{"compound": "In0.625Ga0.375As/In0.8125Al0.1875As0.3125P0.6875 on InP(001)", "method": "HSE06+SOC", "electron barrier from the first layer into the second [eV]": 0.475, "hole barrier from the first layer into the second [eV]": 0.402, "computed first layer's gap [eV]": 0.536, "computed second layer's gap [eV]": 1.413}
{"compound": "a-HfO2/largely disordered NiZr interface", "method": "r2SCAN with HSE06 band edges", "remark": "a learned potential made the glass; doubtful", "hole barrier [eV]": 4.215}
{"compound": "tetragonal KN3", "space_group": "I4/mcm", "method": "RPBE", "static dielectric constant": 8.1, "experiment": "static permittivity = 6.9"}
{"compound": "monoclinic HfO2", "system": "C–C complex (C_{O}–C_{O})", "method": "r2SCAN meta-GGA", "remark": "C_O–C_O(+4) has rearranged away from the named sites; a level of C_O–C_O may be missing", "metastable transition level above valence band (+5/+4) [eV]": 0.02, "metastable transition level above valence band (+4/+3) [eV]": 1.93}
{"compound": "MgNi8Zr3", "space_group": "Cm", "system": "neutral missing Zr atom (next to 3 Mg, 12 Ni and 1 Zr), 36-atom cell", "method": "r2SCAN meta-GGA", "density of states within about 0.4 eV of the Fermi level [states/eV per atom]": 0.773}
{"compound": "corundum (Al2O3)", "system": "C–F complex (C_{Al}–F_{O})", "method": "HSE06 hybrid DFT", "remark": "C_Al–F_O(-3) has rearranged away from the named sites; C_Al–F_O(-4) can rearrange into a lower defect; C_Al–F_O(-4) has rearranged away from the named sites; C_Al–F_O(-4) may not be converged; C_Al–F_O can rearrange into a lower defect", "transition level above valence band (-3/-4) [eV]": 6.58, "transition level below conduction band (-3/-4) [eV]": 1.52}
{"compound": "stannite CdCu2GeS4", "method": "PET-OMAD-S (machine-learned potential)", "remark": "without LO-TO splitting", "highest zone-center phonon [cm-1]": 366, "experiment": "CdCu2GeS4 (Pmn21): highest zone-centre phonon = 388 cm⁻¹ (powder, 295 K, micro-Raman)"}
{"compound": "AsTeTi", "space_group": "Immm", "method": "r2SCAN meta-GGA", "absorption of a small sphere in water (400 to 700 nm) [μm²/μm³]": 9.7, "absorption of a small sphere in water (700 to 1350 nm) [μm²/μm³]": 3.7}
{"compound": "CdF6Hf", "space_group": "P4/mmm", "system": "-1.5% biaxial strain in the (001) plane", "method": "GGA-PBEsol", "remark": "doubtful: the smearing may have much effect on the result", "reflectance at 589 nm [%]": 2.628, "refractive index at 589 nm": 1.387, "extinction coefficient at 589 nm": 0.004}
{"compound": "Ca2NSbZn", "space_group": "P4/mmm", "system": "free holes", "method": "HSE06+SOC", "highest power factor over relaxation time (300 K) [×10¹⁰ W/(m K² s)]": 2.7, "highest power factor over relaxation time (600 K) [×10¹⁰ W/(m K² s)]": 8.6, "highest power factor over relaxation time (900 K) [×10¹⁰ W/(m K² s)]": 15}
{"compound": "AgCs3Se2", "space_group": "R-3c", "method": "HSE06 hybrid DFT", "computed least direct gap [eV]": 2.78, "computed band gap with spin-orbit coupling [eV]": 2.70}
{"compound": "cubic CsO3Ta", "method": "r2SCAN meta-GGA", "volume [Å³/atom]": 13.9}